First-principles data

At the r2SCAN meta-GGA level, ZrNbNi2Ge4 (P4mm) shows an absorption cross section per unit volume of a small sphere in water from 400 to 700 nm of 12 μm²/μm³ and an absorption cross section per unit volume of a small sphere in water from 700 to 1350 nm of 4.1 μm²/μm³.

According to SCAN, ZnCaAs (C2/m) (remark: doubtful: it includes the strain energy of another functional's geometry) has a formation energy of -0.85 eV atom⁻¹.

At the r2SCAN meta-GGA level, Cs2PbGe (I-42d) shows a shear modulus of 7 GPa and a Young's modulus E of 17 GPa.

At the r2SCAN+SOC level, conduction-band electrons in Mo₃Al₂O₁₂ (Pbcn) (remark: The electrons are so heavy that they may hop rather than move in bands, which the calculation assumes) shows a thermoelectric power (TEP) at 600 K with doping of 1e+18 per cubic centimetre of -815 uV/K, a thermoelectric power (TEP) at 600 K with doping of 1e+19 per cubic centimetre of -616 uV/K, a thermoelectric power (TEP) at 600 K with doping of 1e+20 per cubic centimetre of -418 uV/K and a thermoelectric power (TEP) at 600 K with doping of 1e+21 per cubic centimetre of -221 uV/K.

At the r2SCAN meta-GGA level, AlGaSe₂Br₂ (Pm) shows a formation energy of -1.00 eV atom⁻¹.

According to r2SCAN meta-GGA, NaK₃N₄Br₂ (Cm) (remark: without LO-TO splitting) has a highest Γ-point phonon frequency of 1927 1/cm.

At the r2SCAN meta-GGA level, a neutral S vacancy in Ag3AsS4 (Pmn21) (site 2a at 0 0.81 0.15, S-rich) shows a formation energy before relaxation of 1.24 eV and a change in total magnetization of 0.0 μB.

At the r2SCAN meta-GGA level, SrK₂F₄ (Pbam) shows an effective mass of holes in the b direction of 14 mₑ and an a-axis hole effective mass of 19 mₑ.

At the r2SCAN+rVV10 level, a-SiPOx (Si:P = 72:28) (remark: a learned potential made the glass) shows a site-averaged O Born charge of -1.56 e, a site-averaged P Born charge of 3.36 e and a site-averaged Si Born charge of 3.32 e.

According to r2SCAN meta-GGA, Li₃H₃As₂ (Pm) has an atomic volume of 16.0 Å^3/atom.

According to r2SCAN meta-GGA, Fe₄ZrSi₂ (Pnnm) has a phonon contribution to the Helmholtz free energy (T = 50 K) of 45 meV per atom, a phonon contribution to the Helmholtz free energy (T = 100 K) of 43 meV per atom, a phonon contribution to the Helmholtz free energy (T = 200 K) of 31 meV per atom, a phonon contribution to the Helmholtz free energy (T = 298 K) of 10 meV per atom, a phonon contribution to the Helmholtz free energy (T = 600 K) of -96 meV per atom and a phonon contribution to the Helmholtz free energy (T = 1000 K) of -295 meV per atom.

According to r2SCAN meta-GGA, Ag2CuPtO4 (P2/m) has a K/μ of 4.37, a longitudinal wave speed cL of 4.62 km/s, a transverse acoustic velocity of 1.93 km/s, an average sound velocity of 2.19 km/s, a Debye temperature TD of 276 K and a minimum lattice thermal conductivity of 0.85 W m-1 K-1.

At the r2SCAN meta-GGA level, a neutral aluminum-site vacancy in AlRh₂Nb (P4/mmm) (32-atom host supercell) shows a near-Fermi-level density of states (DOS, window half-width ≈ 0.4 eV) of 0.618 states/eV per atom.

Experiment gives PdSeO3 (P21/m) an optical gap of 2.71 eV (nanostructure, 2 layers, UV-vis absorption). According to AK13, PdSeO₃ (P2₁/m) ((001) in-plane biaxial strain of -2.4%) has a computed energy band gap of 1.27 eV.

At the r2SCAN meta-GGA level, IrCaNaH₆ (F4̄3m) shows a lowest Γ-point phonon frequency excluding acoustic modes (imaginary reported as negative) of 162.9 1/cm, an average high-frequency dielectric constant of 3.658, an orientationally averaged refractive index in the long-wavelength limit of 1.913 and an optical birefringence (extraordinary minus ordinary) of 0.000.

According to r2SCAN meta-GGA, Au₂RhLa (C2/c) has a partial DOS of La 5d states at EF per eV and La atom of 0.41, a partial DOS of La 4f states at EF per eV and La atom of 0.043, a partial DOS of Rh 4d states at EF per eV and Rh atom of 0.41 and a partial DOS of Au 5d states at EF per eV and Au atom of 0.070.

At the r2SCAN meta-GGA level, Cr₂AlNa₃S₆ (C2/m) shows a site-averaged Cr spin moment (incl. induced contributions) of 3 μB.

According to r2SCAN meta-GGA, AlIn₃N₃As (Cm) (fixed In₃AlN₃P cell) has a lowest Γ-point phonon frequency excluding acoustic modes (imaginary reported as negative) of 92.86 1/cm.

At the r2SCAN+rVV10 level, the P6₃/mmc Hf(101̄1)/P2₁/c Ba₂TiO₄(010) interface, coincidence cell 3 shows a shortest nearest-neighbour distance across the interface of 2.05 angstrom and an interface dipole of 2.61 eV.

In experiments on Nb2CAs (P63/mmc), the bulk modulus is 224 GPa (295 K, synchrotron X-ray diffraction in a diamond anvil cell to 41 GPa). According to revTPSS, Nb2CAs MAX phase (P63/mmc) has a bulk modulus B of 218 GPa.

According to r2SCAN meta-GGA, SnGa₂Rh₅Ca₂ (P4/mbm) has a DOS(EF) of 0.31 per eV per atom.

At the r2SCAN meta-GGA level, AgPd₂RhBa₈ (P2/m) shows a C44 of 9.8 GPa, a C55 of 11.7 GPa, a C66 of 8.2 GPa, a C15 of 0.3 GPa, a C25 of 0.6 GPa and a C35 of 0.2 GPa.

At the r2SCAN+U+rVV10 level, CrBa₂RbCl₈ (P1̄) shows an E_above_hull of 64 meV per atom and a crystal density of 3.44 g cm⁻³.

According to HSE06 hybrid DFT, SnAg₂Au₃ (R32) has a lowest Γ-point phonon frequency excluding acoustic modes (imaginary reported as negative) of 47.07 1/cm.